Ni2SeBr2 in P63/mmc
functional: r²SCAN+rVV10
largest atom-resolved magnetic moment: 1.33 Bohr magnetons
saturation magnetization: 0.00 T
ferromagnetic stabilization energy relative to the lowest competing magnetic order: -213 meV per magnetic atom

cubic InAs in No. 216, under an applied pressure of 1.5 GPa
functional: GGA-PBEsol
average volume per atom: 27.5 Å^3/atom
expt.: InAs (F-43m) at ambient pressure: volume 27.79 Å³/atom (diffraction)

orthorhombic LuFeO3 in Pnma, compare: mixture
functional: PBE against the same mixture
PBE energy relative to the mixture of competing phases: 30 meV atom⁻¹

Ti3ZrBa4O12 in No. 160
functional: r²SCANh
mass density: 6.05 g/cm3
signed distance to the hull of all other phases (positive above): 0 meV atom⁻¹